Formula & Symmetry & Case & Functional & Remark & Result & experimental value \\
\hline
monoclinic W2S3Te & C2/m, no. 12 & two-dimensional crystal, 4L & rVV10 & - & cleavage energy 0.51 J m-2 & - \\
Na2LiHgF6 & P1 & - & DFT-r2SCAN & - & spin splitting between the valence band edges 0.20 eV; onset of opposite-spin states above the bottom of the conduction band 3.70 eV & - \\
BiOI monolayer/PtTe interface & - & - & r²SCAN+rVV10 & - & work of adhesion W_adh for rigid separation 0.252 J m-2; sheet-to-surface distance 3.64 Å; WF of the contact 4.78 eV; sheet-induced vacuum level shift -0.0434 eV & - \\
rhombohedral NaIn2VF6 & R-3m, no. 166 & - & r²SCAN+U & - & electron effective mass for density of states calculations 7.0 m_0; effective density of states for electrons at T = 300 K 4.6e+20 cm⁻³; energy distance to the next-lowest conduction band with the same spin orientation 1.32 eV; energy separation to the opposite-spin conduction band minimum 1.06 eV; effective mass of a hole (m*h) 9.1 m_0; valence-band density-of-states effective mass 13 m_0 & - \\
orthorhombic VCrPt2 & Cmmm, no. 65 & - & DFT-r2SCAN & - & formation energy per atom -0.53 eV per atom & - \\
rhombohedral CsTl2LaCl6 & R3, no. 146 & - & r²SCAN shifted to the HSE06 gap+SOC & - & no(589 nm) 1.82; refractive index nc at 589 nm 1.79 & - \\
ZrRhZn & Cmcm & - & DFT-r2SCAN & - & spectral width of the hyperbolic regime 0.00 eV; mean ε2 over 800–2500 nm (interband only, no Drude term) 28 & - \\
orthorhombic ZrTiTe & Pnma, no. 62 & - & DFT-r2SCAN & - & bare intraband plasma frequency ħω_p 2.26 eV; minimum unscreened plasma energy over polarizations 2.05 eV; energy of the lowest-lying plasmon 18.44 eV; fraction of incident sunlight absorbed by an opaque specimen 42 %; luminous transmittance of a 10 nm thick film 22 %; spectral width of the hyperbolic regime 0.00 eV & - \\
monoclinic C2H10CdCl4N2 & P21/c, no. 14 & - & r²SCAN+rVV10 & - & energy above the convex hull 59 meV atom⁻¹; E_coh 3.54 eV per atom; crystal density 2.31 g/cm^3 & - \\
HoCo2Ge2 & I4/mmm & - & r²SCAN, with independent particles & - & imaginary refractive index k of the film at 365 nm 1.96; 365 nm refractive index (RI) of the film 2.57 & - \\
kesterite Cu2ZnGeS4 & - & Fe_Zn center & DD-RSH-CAM & - & (+/0) donor level above the valence band 0.10 eV; (+/0) donor level below the conduction band 2.32 eV & - \\
orthorhombic WNb2C3 & Amm2, no. 38 & - & PET-OMat-S (machine-learned potential) & - & lowest optical phonon frequency at Γ (imaginary shown as negative) 129.8 1/cm & - \\
monoclinic CoPS3 & C2/m, no. 12 & - & rVV10 & - & μ_spin(Co) 0.85 μB & ordered moment 3.4 μB (monoclinic layered van der Waals, for Co, neutron diffraction) \\
trigonal Cu2MnSbO4 & P-3m1, no. 164 & 121Sb Mössbauer parameters & DFT-r2SCAN & - & antimony isomer shift referenced to InSb -11.60 mm/s; nuclear quadrupole coupling constant of antimony -2.10 mm/s; principal EFG component Vzz at the Sb site 4.80 ×10²¹ V/m²; asymmetry parameter of the electric field gradient at Sb 0.00 & - \\
cubic LiFeRh2 & Fm-3m, no. 225 & - & DFT-r2SCAN & - & maximum local moment m_max 3.38 μB; magnetic polarization J 0.00 T; unsigned degree of spin polarisation at EF 0.00 %; ferromagnetic stabilization energy relative to the lowest competing magnetic order -55 meV per magnetic atom & - \\
cubic V3RuN & Pm-3m, no. 221 & - & RPA@r²SCAN & - & formation energy per atom -0.57 eV per atom & - \\
tetragonal Y3TiRu4 & P4/mmm, no. 123 & - & PET-OMat-S (machine-learned potential) & - & lowest optical phonon frequency at Γ (imaginary shown as negative) 47.46 1/cm & - \\
Rb3NdBi2Se6 & C2/m & - & r²SCAN+rVV10 & - & Se 4p orbital occupancy per atom 4.8; band center ε_4p − E_VBM of occupied Se states -1.39 eV & - \\
trigonal Rb3Cu2MgCl9 & P-3m1, no. 164 & - & DFT-r2SCAN & - & electron effective mass in the ab plane 0.96 m_0; effective electron mass in the c direction 1.4 m_0 & - \\
orthorhombic RbFe2Se3 & Cmcm, no. 63 & - & r²SCAN+rVV10 & - & lattice vibrational free energy at 50 K 26 meV atom⁻¹; lattice vibrational free energy at 100 K 20 meV atom⁻¹; lattice vibrational free energy at 200 K -5 meV atom⁻¹; lattice vibrational free energy at 298 K -40 meV atom⁻¹; lattice vibrational free energy at 600 K -193 meV atom⁻¹; lattice vibrational free energy at 1000 K -455 meV atom⁻¹ & - \\
B1 NdSb & - & H_i center & r²SCAN+rVV10 & 4f moments left out & E_bind (single H interstitial) -0.84 eV; excess volume of the cell with one added H atom over the pristine cell 0.3 Å3; net cell magnetic moment change ΔM for one added H atom 0.00 μB & - \\
tetragonal Ba3In2O6 & I4/mmm, no. 139 & N_O center, Wyckoff position 8g (0, 0.5, 0.08), chemical potential limit giving the lowest defect formation energy & r²SCAN with HSE06 band edges & - & formation energy (EF = Eg/2) 2.55 eV & - \\
CdZnTe2 & Pmc21 & - & PET-MAD-S 1.6+D3(BJ) (machine-learned potential) & - & average volume per atom 31.1 Å³ per atom & - \\
MnP4 & Cc & As on P's site, site 4a at 0.2 0.25 0.44 & r²SCAN with HSE06 band edges & - & emission linewidth at 300 K for hole capture by the -1 charge state 0.36 eV & - \\